## AlBN2 (R3m, no. 160)
LAK results
volume: 8 Å³ per atom

## Ca0.625Sr0.375SnO3 (Pnma, no. 62), random alloy
DFT (r2SCAN) results
volume: 13 Å³ per atom

## cesium palladium hydride CsPdH3 (P63/mmc, no. 194)
MACE-MPA-0 (machine-learned potential) results
volume: 17 Å³ per atom

## ordered In0.75Ga0.25TaO4 (C2, no. 5)
PET-OMat-S (machine-learned potential) results
volume: 12 Å³ per atom

## La12Ga5Sn intermetallic (Immm, no. 71)
DFT (r2SCAN) results
volume: 32 Å³ per atom

## ScCoB4 (Pbam)
DFT (r2SCAN) results
volume: 9 Å³ per atom

## Hf2MoPt intermetallic (P4/mmm, no. 123)
MACE-MPA-0 (machine-learned potential) results
volume: 18 Å³ per atom

## CmSI (R-3m, no. 166)
r2SCAN+rVV10 results
volume: 33 Å³ per atom

## Zn4SSeTe2 (Cm)
HSEsol results
volume: 24 Å³ per atom

## lutetium osmium germanide LuOs2Ge2 (I4/mmm, no. 139)
DFT (PBEsol) results
volume: 17 Å³ per atom

## titanium digermanide (P6222, no. 180)
DFT (PBEsol) results
volume: 15 Å³ per atom
measured: TiGe2 (Fddd): volume 15.97 Å³/atom (diffraction)

## Nb2W3C2N3 (P3m1, no. 156)
hybrid DFT (HSE06) results
volume: 10 Å³ per atom

## bismuth magnesium platinum oxide BiMgPtO6 (P42nm, no. 102)
DFT (r2SCAN) results
volume: 12 Å³ per atom

## strontium calcium arsenide Sr2Ca3As4 (P21/c, no. 14)
r2SCAN+rVV10 results
volume: 26 Å³ per atom

## strontium bismuth selenide Sr3Bi2Se6 (Cmcm, no. 63)
DFT (r2SCAN) results
volume: 30 Å³ per atom

## francium niobium bromide Fr2NbBr6 (Fm-3m, no. 225)
PET-MAD-S 1.6 (machine-learned potential) results
volume: 36 Å³ per atom

## Mg3Zn3S4Se2 (P3m1, no. 156)
WC results
volume: 22 Å³ per atom

## Mg2Rh3Ga2 (C2/m)
DFT (r2SCAN) results
volume: 15 Å³ per atom

## neptunium copper arsenide NpCuAs2 (P4/nmm, no. 129)
DFT (r2SCAN) results
volume: 19 Å³ per atom

## cesium fluorosulfite (P21/m, no. 11)
r2SCAN+rVV10 results
volume: 21 Å³ per atom

## SrAu2Sn3 intermetallic (C2/m, no. 12)
DFT (r2SCAN) results
volume: 26 Å³ per atom

## HfPdAg intermetallic (P4/nmm, no. 129)
DFT (r2SCAN) results
volume: 18 Å³ per atom

## LaPd4Ga2 intermetallic (P42/mnm, no. 136)
DFT (r2SCAN) results
volume: 18 Å³ per atom

## γ-ZrH (P42/mmc), +1.6% biaxial strain in the (001) plane
rSCAN results
volume: 13 Å³ per atom
measured: unstrained ZrH (P42/mmc): volume 13.01 Å³/atom (diffraction)